r2SCAN+rVV10 with HSE06 band edges run on ordered Hg0.5Cd0.5Te (P3m1, trigonal), Vac_Cd defect, under the most favorable growth conditions for the defect (remark: further charges may be stable) finished: formation energy with Fermi level in mid gap = 1.20 eV
SG4 run on NbGaO2 (R-3m) finished: volume = 12.3 Å³/atom
DFT (r2SCAN) run on HfVGe (I4/mmm, tetragonal) finished: density = 10.06 g/cm³, energy above competing phases = -71 meV/atom, cohesive energy = 5.66 eV/atom, states at Fermi level = 0.33 per eV per atom
DFT (r2SCAN) run on ScZrCoSi2 (C2/m) (remark: metallic, and in good metals electrons carry most of the heat) finished: bulk over shear modulus = 1.45, longitudinal sound speed = 7.20 km/s, transverse sound speed = 4.32 km/s, mean sound speed = 4.77 km/s, Debye temperature = 565 K, minimum lattice thermal conductivity = 1.4 W/(m K)
r2SCAN+rVV10 run on non-crystalline Zr0.52Hf0.25La0.23O1.885 (remark: a learned potential made the glass; this method failed its lab check; its conductivities tend to be low) finished: Allen-Feldman thermal conductivity at 300 K = 0.858 W/(m K), thermal diffusivity at 300 K = 0.358 mm²/s
HSE06+SOC run on Hg2CdS3 (Cmc21, orthorhombic) finished: undoped Seebeck coefficient (600 K) = -671 μV/K, undoped Seebeck coefficient (900 K) = -433 μV/K
r2SCAN with HSE06 band edges run on Pt3Hf on amorphous SiO2 (remark: a learned potential made the glass; doubtful) finished: hole barrier = 4.552 eV
r2SCAN with HSE06 band edges run on wurtz-kesterite Li2ZnSnSe4, F_Se defect, 2a site at x = 0.38, y = 0.33, z = 0.25, growth conditions giving the lowest defect formation energy (remark: further charges may be stable) finished: formation energy with Fermi level in mid gap = 1.76 eV
DFT (r2SCAN) run on Sc2Mg2InGa (P-6m2, hexagonal) finished: interband ε2 (0.5 eV) = 41, interband ε2 (0.75 eV) = 35, interband ε2 (1 eV) = 38, interband ε2 (1.25 eV) = 23, interband ε2 (1.5 eV) = 24, interband ε2 (2 eV) = 14
TASK run on CoNi (P-3m1, trigonal) finished: magnetic moment = 1.26 μB/atom [measured: Co0.5Ni0.5 (alloy, Fm-3m): saturation moment per atom 1.14 μB]
DFT (r2SCAN) run on Tm3PbC (Pm-3m, cubic) finished: shear modulus = 69.5 GPa, Young's modulus = 166 GPa, Poisson ratio = 0.19, density = 10.9 g/cm³, hydrostatic bulk modulus = 90.3 GPa, universal anisotropy index = 0.07
rev-vdW-DF2 run on CuWS4 (C2/c, monoclinic) finished: density of states within about 0.4 eV of the Fermi level = 0.501 states/eV per atom
r2SCAN+U run on BiCoO(PO4) (P21/c, monoclinic), 600 K finished: cubic forces at classical thermal displacements percent of harmonic = 19, four phonon percent of heat carrying phonons scattering = 18, tunnelling percent of conductivity = 39
DFT (r2SCAN) run on ScTi3Rh12 (P4/mmm, tetragonal) finished: shear modulus = 123 GPa, Young's modulus = 315 GPa, Poisson ratio = 0.28, density = 10.4 g/cm³, hydrostatic bulk modulus = 238 GPa, universal anisotropy index = 0.58
hybrid DFT (HSE06) run on non-crystalline W0.25O0.75, Cl_i defect (remark: this method missed its lab check; a learned potential made the glass; often inside a band) finished: standard deviation over sites of the vertical level above valence band (charge 0 to -1) = 0.54 eV
DFT (r2SCAN) run on FePtAu2 (P4mm, tetragonal) finished: shear modulus = 39.4 GPa, Young's modulus = 110 GPa, Poisson ratio = 0.39, density = 17 g/cm³, hydrostatic bulk modulus = 173 GPa, universal anisotropy index = 0.48
r2SCAN+rVV10 with HSE06 band edges run on hexagonal WS2(0001) grown on trigonal Pr2O2S(0001), lattice match 2 (remark: 4f levels left out) finished: valence offset (film less substrate) = 0.506 eV, conduction offset (film less substrate) = -1.87 eV
hybrid DFT (HSE06) run on La2Zn2O5 (Pnma) finished: magnetic moment = 0.00 μB/atom
DFT (r2SCAN) run on Ba2SrAlSi2 (Ibam, orthorhombic) finished: log moment slope with log volume = 0.93, hydrostatic bulk modulus = 27.1 GPa
DFT (r2SCAN) run on AlCr2Te4 (Fd-3m, cubic), (211) facet finished: surface energy = 0.45 J/m2
HSE06 with r2SCAN's spin-orbit shift run on MoTeS/SbI3 heterobilayer finished: computed lower sheet's gap = 2.416 eV, computed upper sheet's gap = 1.490 eV
DFT (r2SCAN) run on CaCuGe2O6 (C2/c, monoclinic) finished: formation energy = -1.93 eV/atom
r2SCAN+rVV10 run on ordered Sr0.5Ca0.5Cl2 (I41/a, tetragonal) finished: density = 2.83 g/cm³, energy above competing phases = 31 meV/atom, cohesive energy = 4.41 eV/atom
MACE-MPA-0 (machine-learned potential) run on BaGa2B2O7 (Cmcm, orthorhombic), (001)-plane biaxial strain: -4.5% finished: volume = 12.3 Å³/atom [measured: unstrained BaGa2B2O7 (Cmcm): volume 12.36 Å³/atom (diffraction)]
r2SCAN+rVV10 run on hexagonal TaSi2(10-10) grown on pyrite-type RuTe2(110) finished: shortest distance across = 2.40 Å, interface dipole = -0.93 eV
r2SCAN+rVV10 run on Cu3NbTe3Se (R3m) finished: bulk over shear modulus = 1.53, longitudinal sound speed = 3.43 km/s, transverse sound speed = 2.03 km/s, mean sound speed = 2.25 km/s, Debye temperature = 229 K, minimum lattice thermal conductivity = 0.49 W/(m K)
r2SCAN with HSE06 band edges run on monoclinic HfO2 (P21/c), interstitial Au (remark: further charges may be stable) finished: transition level above valence band (+1/-1) = 3.66 eV, transition level below conduction band (+1/-1) = 2.03 eV
DFT (r2SCAN) run on LaGaZn (C2/m, monoclinic), cell parameters taken from LaGaAl finished: resistivity at 300 K = 73.7 μΩ cm
r2SCAN+rVV10 run on CuZn(OH)3Cl (P21/m), (10-1) surface, ending in Zn over Cl finished: surface energy = 0.56 J/m2
r2SCAN+SOC run on Nb2Co3Rh3 (Pmmm, orthorhombic) finished: spin magnetisation = 0.37 T
r2SCAN+rVV10 run on Y6Sb2Te3S (C2/m, monoclinic) finished: volume = 27.9 Å³/atom
DFT (PBEsol) run on BaTm63 (Fm-3m, cubic) finished: density = 9.80 g/cm³, energy above competing phases = 38 meV/atom, states at Fermi level = 1.25 per eV per atom